First-principles data

SOGGA11 gives Nb3CN2 (Cm) a cell volume per atom of 10.8 Å³/atom.

DFT-LDA gives K6Hg3O (C2/m) a cell volume per atom of 33.2 Å³/atom.

DFT (PBEsol) gives HfNb3O6 (R-3) a cell volume per atom of 13.7 Å³/atom.

r2SCAN meta-GGA gives Zr3C2 (C2/m) a cell volume per atom of 15.8 Å³/atom.

r²SCAN+rVV10 gives Ta2MoCu6Al3 (Cmmm) a cell volume per atom of 13.4 Å³/atom.

r2SCAN meta-GGA predicts that Y8Si3PS4 (R-3m) has a cell volume per atom of 23.1 Å³/atom.

r2SCAN meta-GGA predicts that MgV4AlC2 (P-6m2) has a cell volume per atom of 12.5 Å³/atom.

r²SCAN+rVV10 gives C22H28CoN2O10 (P-1) a cell volume per atom of 9.1 Å³/atom.

r2SCAN meta-GGA gives Ni2PdPtGe2 (P4mm) a cell volume per atom of 13.5 Å³/atom.

r²SCAN+rVV10 gives C9H10ClNO3 (Cc) a cell volume per atom of 9.2 Å³/atom. In experiments on it, the volume is 9.85 Å³/atom (293 K, diffraction).

r²SCAN+D3(BJ) gives Pd3SeS5 (R3) (-2% biaxial strain in the (0001) plane) a cell volume per atom of 17.9 Å³/atom.

PET-MAD-S 1.6 (machine-learned potential) predicts that BaCaHg2Ge2 (P-6m2) (2/2 superlattice) has a cell volume per atom of 26.9 Å³/atom.

r²SCANh gives Ba2CuRuO6 (P63/mmc) a cell volume per atom of 13.1 Å³/atom.

DFT (PBEsol) gives Co5PtCu (I4mm) a cell volume per atom of 11.3 Å³/atom.

r2SCAN meta-GGA predicts that YRhP (I41md) has a cell volume per atom of 18.5 Å³/atom.

r2SCAN meta-GGA predicts that La3PdSi3 (C2/m) has a cell volume per atom of 24.5 Å³/atom.

MACE-MPA-0 (machine-learned potential) gives PbRuTeO6 (P312) (pressurized to 2.5 GPa) a cell volume per atom of 14.5 Å³/atom.

PET-OMat-S (machine-learned potential) gives Au3In (I4/mmm) a cell volume per atom of 18.9 Å³/atom. When Au3In (Pmmn) is measured, the volume is 17.98 Å³/atom (diffraction).

r²SCAN+rVV10 predicts that BaCaSnBr6 (P42nm) has a cell volume per atom of 37.8 Å³/atom.

rVV10 predicts that Hf2TiTe6 (P-3m1) (ε_biax = +1% in the (0001) plane) has a cell volume per atom of 30.6 Å³/atom.

HSE06 hybrid DFT gives MgOsO4 (P2/c) a cell volume per atom of 10.8 Å³/atom.

MACE-MPA-0 (machine-learned potential) predicts that cobalt phosphoselenide (Pmn21) has a cell volume per atom of 15.0 Å³/atom.

HSE06+D3 predicts that Ge(SeO3)2 (P21/c) has a cell volume per atom of 13.6 Å³/atom.

r²SCAN+rVV10 gives Pb3SnI2Br6 (C2/m) a cell volume per atom of 38.0 Å³/atom.